Measured properties

TcCl4 (Pbca, Z = 8, 100 K, diffraction) by measurement -> conventional cell volume 965.8 Å³, or 24.14 Å³ per atom
Cu3Mg2Si (MgZn2 type (C14), P63/mmc, Z = 2) by measurement -> conventional cell volume 170.4 Å³, or 14.20 Å³ per atom
ErAl3 (Pm-3m, 4 atoms per cell, 295 K, powder X-ray diffraction) by measurement -> conventional cell volume 74.52 Å³, or 18.63 Å³ per atom
Ba2ZnB6O12 (P-1, Z = 2, diffraction) by measurement -> conventional cell volume 517.1 Å³, or 12.31 Å³ per atom
TiAu (P4/nmm, 4 atoms per cell) by measurement -> conventional cell volume 67.04 Å³, or 16.76 Å³ per atom
Sc2Co (I4/mcm, Z = 4, diffraction) by measurement -> conventional cell volume 228.5 Å³, or 19.04 Å³ per atom
Os (P63/mmc, 2 atoms per cell, 299 K) by measurement -> conventional cell volume 27.96 Å³, or 13.98 Å³ per atom
PbSb2O6 (PbSb2O6 type, P-31m, Z = 1) by measurement -> conventional cell volume 130.6 Å³, or 14.51 Å³ per atom